Simulation summary

With PBEsol, we obtain for hexagonal intermetallic Au₂Bi₃ [P6₃/mmc] an elastic tensor component C33 of 106.2 GPa, an elastic tensor component C44 of 8.54 GPa, a ν_VRH of 0.452, a longitudinal sound velocity vl (polycrystalline) of 2.684 km/s, a polycrystalline transverse sound velocity of 0.797 km/s and a θD from elastic constants of 90.44 K.

With PBEsol, we obtain for tetragonal Fe₅AlSi₄ (iron aluminum silicide) [P4/mmm] an elastic tensor component C33 of 440.7 GPa, an elastic tensor component C44 of 130.9 GPa, a ν_VRH of 0.254, a longitudinal sound velocity vl (polycrystalline) of 8.049 km/s, a polycrystalline transverse sound velocity of 4.620 km/s and a θD from elastic constants of 700.2 K.

Calculations on B2 TmCd with vdW-DF-cx yield an elastic tensor component C33 of 88.6 GPa, an elastic tensor component C44 of 50.4 GPa and an elastic tensor component C66 of 50.4 GPa.

Calculations on face-centered cubic Ni with optB86b-vdW yield an elastic tensor component C33 of 298 GPa, an elastic tensor component C44 of 138 GPa and an elastic tensor component C66 of 138 GPa. Measurements on Ni (Fm-3m) find a C44 of 124.2 GPa (single crystal, 300 K).

With HISS, we obtain for tetragonal intermetallic MgSc₃Pt₂ [P4/mmm] an elastic tensor component C33 of 113.4 GPa, an elastic tensor component C44 of 63.15 GPa, a ν_VRH of 0.254, a longitudinal sound velocity vl (polycrystalline) of 4.624 km/s, a polycrystalline transverse sound velocity of 2.657 km/s and a θD from elastic constants of 328.1 K.

Calculations on matlockite-type BaClF with vdW-DF-cx yield an elastic tensor component C33 of 67.6 GPa, an elastic tensor component C44 of 21.1 GPa and an elastic tensor component C66 of 26.1 GPa. Experiment gives it a C33 of 65.6 GPa (sound velocities), a C44 of 20.4 GPa (sound velocities) and a C66 of 23.8 GPa (sound velocities).

Calculations on cubic Cr₃Si (chromium silicide) [Pm-3n] with AM05 yield an elastic tensor component C33 of 524 GPa, an elastic tensor component C44 of 157 GPa and an elastic tensor component C66 of 157 GPa. Experiment gives Cr3Si (Pm-3n) a C44 of 129 GPa.

Calculations on orthorhombic CuSe₃Br [Pmna] with B3LYP yield an elastic tensor component C33 of 31.0 GPa, an elastic tensor component C44 of 10.0 GPa and an elastic tensor component C66 of 3.4 GPa.

With PBEsol, we obtain for V7W [I4/mmm] an elastic tensor component C33 of 321.6 GPa, an elastic tensor component C44 of 34.15 GPa, a ν_VRH of 0.394, a longitudinal sound velocity vl (polycrystalline) of 5.715 km/s, a polycrystalline transverse sound velocity of 2.392 km/s and a θD from elastic constants of 340.1 K.

Calculations on tetragonal Ti₂Rh₂Co₂ZnAl [P-4m2] with r2SCAN yield an elastic tensor component C33 of 250.8 GPa, an elastic tensor component C44 of 114.2 GPa, a ν_VRH of 0.347, a longitudinal sound velocity vl (polycrystalline) of 6.046 km/s, a polycrystalline transverse sound velocity of 2.925 km/s and a θD from elastic constants of 416.4 K.

Calculations on rhombohedral CuCrO₂ (copper chromium oxide) [R-3m] with vdW-DF2 yield an elastic tensor component C33 of 388 GPa, an elastic tensor component C44 of 33.7 GPa and an elastic tensor component C66 of 66.2 GPa. As measured, it has a C33 of 470 GPa (experimental value quoted from Aktas et al.).

With r2SCAN+D3, we obtain for Mo [Im-3m] an elastic tensor component C33 of 509 GPa, an elastic tensor component C44 of 111 GPa and an elastic tensor component C66 of 111 GPa. Experiment gives it a C44 of 110 GPa (bcc, single crystal, 298 K).